Simulation summary

B3LYP predicts that tetragonal InSc₂N₃ (space group I4/mmm) (+2.25% isotropic strain within the (001) plane) has a calculated minimum direct energy gap of 2.122 eV.

Hartree-Fock predicts that HZO (space group P4̄m2) (P = 10 GPa) has a calculated minimum direct energy gap of 15.06 eV.

r2SCAN0 predicts that monoclinic Sn₂Pb₂Se₂TeS (space group Cm) (+1.6% [010] uniaxial strain) has a calculated minimum direct energy gap of 1.452 eV, an elastic strain energy of 1.223 meV/atom and a uniaxial stress (+ tensile, − compressive) of 0.813 GPa.

HSE06 gives ScGe2InTe5 (space group P3m1) (on the lattice of ScGe2BiTe5) a calculated minimum direct energy gap of 1.065 eV.

LDA gives trigonal Sn₃SeS₅ (space group P3m1) (-0.75% isotropic strain within the (0001) plane) a calculated minimum direct energy gap of 1.107 eV.

HSE06 gives trigonal Cd₅S₄Te (space group P3m1) (constrained to the Hg₅S₄Te lattice) a calculated minimum direct energy gap of 0.619 eV. When CdS0.8Te0.2 (alloy, wurtzite, P63mc) is measured, the optical gap is 2.0 eV (film, direct allowed transition, optical transmission).

HSE06 predicts that CuCoSnSe4 (space group Imma) (on the lattice of CuCoSnS4) has a calculated minimum direct energy gap of 0.675 eV.

GW (G0W0 from r2SCAN) gives orthorhombic magnesium metasilicate (space group Ibam) (shear strain of +1.12% between the [001] and [010] directions) a calculated minimum direct energy gap of 7.824 eV. When unstrained MgSiO3 (enstatite, Pbca) is measured, the band gap is 8.8 eV (300 K, normal-incidence specular reflectance).

HSEsol gives Al2TeSe (space group R3m) a calculated minimum direct energy gap of 1.981 eV.

GLLB-SC gives tetragonal GaInAg₂Te₄ (space group I4̄) (P = 2 GPa) a calculated minimum direct energy gap of 0.910 eV. In experiments on AgGa0.5In0.5Te2 (alloy, I-42d), the band gap is 1.14 eV (film, optical absorption).

HSE06 predicts that orthorhombic Cd₂HgSSe₂ (space group Imm2) has a calculated minimum direct energy gap of 1.030 eV, a shear modulus (VRH average) of 17.00 GPa, a VRH-averaged elastic modulus E of 46.07 GPa, a Poisson's ratio (Voigt–Reuss–Hill average) of 0.355, a vL (polycrystal) of 3.526 km/s and a transverse sound velocity vt of the polycrystalline aggregate of 1.670 km/s.

HSE12 gives monoclinic AlGaS₂Se (space group Cm) (-0.5% isotropic strain within the (100) plane) a calculated minimum direct energy gap of 3.486 eV, an elastic strain energy of 0.326 meV/atom and a mean in-plane stress σ∥ (positive = tensile) of -0.453 GPa.

HSEsol predicts that monoclinic AlGa₂P₂Sb (space group Cm) has a calculated minimum direct energy gap of 1.419 eV.

mBJ predicts that C11H15CuCl2N2O2 (space group P1) (at 4 GPa) has a calculated minimum direct energy gap of 0.978 eV.

DD-r2SCANH gives alpha-tetrathiafulvalene (C6H4S4) (space group P21/c) (at 2 GPa) a calculated minimum direct energy gap of 2.613 eV.

r2SCAN+D3(BJ) gives rhombohedral AlCdPSe (space group R3m) (constrained to the CdAlAsSe lattice) a calculated minimum direct energy gap of 1.814 eV.